Computed values

When phenakite-type Be2GeO4 is calculated with HSE06, the calculated direct band gap is 6.22 eV.
When cuspidine-type Ga2Gd4O9 is calculated with HSE06, the calculated direct band gap is 5.23 eV.
We ran r²SCAN+rVV10 on ordered Rb0.5K0.5NpCl4 (space group P-1) and found that its calculated direct band gap is 1.87 eV and its calculated E_gap with SO coupling is 1.74 eV.
When the titanium vanadium fluoride TiVF6 (space group R-3) is calculated with HSE06, the calculated direct band gap is 1.37 eV.
We ran LC-ωPBE on CsInCl3 (space group I4/m) (on the r2SCAN+rVV10 structure) and found that its calculated direct band gap is 7.27 eV. As measured, it has an optical gap of 2.9 eV (charge-ordered distorted double perovskite, 300 K, optical absorbance in diamond anvil cell).
When NaB7PO2N7F2 (space group P-1) is calculated with HSE06, the calculated direct band gap is 5.91 eV.
We ran GW (G0W0 from r²SCAN) on CaAlTaO5 (space group C2/c) and found that its calculated direct band gap is 6.48 eV, its VBM quasiparticle weight Z is 0.77, its Z(CBM) is 0.82, its calculated E_gap with SO coupling is 6.33 eV and its calculated SOC-corrected minimum direct gap is 6.43 eV.
We ran r2SCAN on SnBiSbO6 (space group P312) and found that its calculated direct band gap is 3.18 eV.
We ran HSE06 on AlCuTeS (space group Cc) and found that its calculated direct band gap is 2.51 eV and its calculated E_gap with SO coupling is 2.46 eV.
When the barium strontium rhenium nitride BaSrReN3 (space group P6_3/mmc) is calculated with HSE06, the calculated direct band gap is 3.69 eV, the calculated E_gap with SO coupling is 3.51 eV and the calculated SOC-corrected minimum direct gap is 3.62 eV.
We ran HSE06 on the cesium sodium technetium chloride CsNaTcCl6 (space group P-31c) and found that its calculated direct band gap is 3.41 eV.
We ran HSE06 on LaCu3Rh4O12 (space group Im-3) and found that its calculated direct band gap is 1.29 eV, its calculated E_gap with SO coupling is 1.21 eV and its calculated SOC-corrected minimum direct gap is 1.21 eV.
When GeB2F8 (space group C2) is calculated with r²SCAN+rVV10, the calculated direct band gap is 6.29 eV.
When Ba6TeS5 (space group C2/m) is calculated with HSE06, the calculated direct band gap is 2.93 eV, the calculated E_gap with SO coupling is 2.65 eV and the calculated SOC-corrected minimum direct gap is 2.77 eV.
We ran r²SCAN+rVV10 on the rubidium yttrium protactinium selenide Rb3Y3PaSe8 (space group R-3m) and found that its calculated direct band gap is 0.73 eV and its calculated E_gap with SO coupling is 0.58 eV.
When the calcium palladium titanium oxide CaPd3Ti4O12 (space group Im-3) is calculated with HSE06, the calculated direct band gap is 2.14 eV and the calculated E_gap with SO coupling is 2.13 eV.
When Sr6Nb2O11 (space group P1) is calculated with r²SCANh, the calculated direct band gap is 4.96 eV, the calculated E_gap with SO coupling is 4.90 eV, the mass density is 5.06 g/cm3 and the ΔE vs. competing phases is -6 meV atom⁻¹.
When DySi3O (space group P-3m1) is calculated with HSE06 (remark: 4f levels left out), the calculated direct band gap is 1.63 eV.
We ran HSE06 on KNiVO4·H2O (space group Pmn2_1) and found that its calculated direct band gap is 4.69 eV.
We ran HSE06 on AlInSeS2 (space group Cmc2_1) and found that its calculated direct band gap is 2.67 eV and its calculated E_gap with SO coupling is 2.54 eV.
When the thallium manganese bromide TlMnBr4 (space group P-1) is calculated with HSE06, the calculated direct band gap is 1.06 eV and the calculated E_gap with SO coupling is 0.86 eV.
When BaSeF (space group C2/m) is calculated with HSE06, the calculated direct band gap is 2.98 eV.
We ran r²SCAN+rVV10 on the magnesium aluminum iodide MgAl2I8 (space group C2/m) and found that its calculated direct band gap is 3.30 eV and its calculated E_gap with SO coupling is 3.01 eV.
We ran HSE06 on CuAu-type In0.5Ga0.5As and found that its calculated direct band gap is 0.71 eV. Experiment gives In0.5Ga0.5As (alloy, F-43m) a band gap of 0.72 eV (polycrystal, 300 K, direct, n = 5e16 to 2.5e18 cm-3, photoconductivity).
We ran HSE06 on the cobalt platinum fluoride CoPtF6 (space group P-31c) and found that its calculated direct band gap is 3.42 eV and its calculated E_gap with SO coupling is 3.30 eV.
When Al3In3SiS8 (space group C2) is calculated with HSE06, the calculated direct band gap is 1.16 eV.
We ran HSE06 on NaCs2SbBr6 (space group Fm-3m) and found that its calculated direct band gap is 3.41 eV, its calculated E_gap with SO coupling is 3.08 eV and its calculated SOC-corrected minimum direct gap is 3.32 eV.
We ran HSE06 on CaCs2H2F2 (space group I4/mmm) and found that its calculated direct band gap is 4.59 eV.
When magnesium tetraborate (MgB4O7) (space group Cmcm) is calculated with HSE06, the calculated direct band gap is 9.12 eV.
We ran HSE06 on the thallium rhenium fluoride TlReF6 (space group R-3m) and found that its calculated direct band gap is 1.97 eV.
We ran r²SCAN+rVV10 on the lead ytterbium bromide PbYbBr4 (space group P2/m) and found that its calculated direct band gap is 0.38 eV and its calculated E_gap with SO coupling is 0.00 eV.
We ran GW (G0W0 from r²SCAN) on ferroelectric lithium metaniobate (space group R3c) and found that its calculated direct band gap is 5.44 eV, its VBM quasiparticle weight Z is 0.75, its Z(CBM) is 0.79, its calculated E_gap with SO coupling is 5.33 eV and its calculated SOC-corrected minimum direct gap is 5.41 eV. In the lab, it shows a smallest direct gap of 4.12 eV (optical absorption) and a band gap of 4.0 eV (approximate).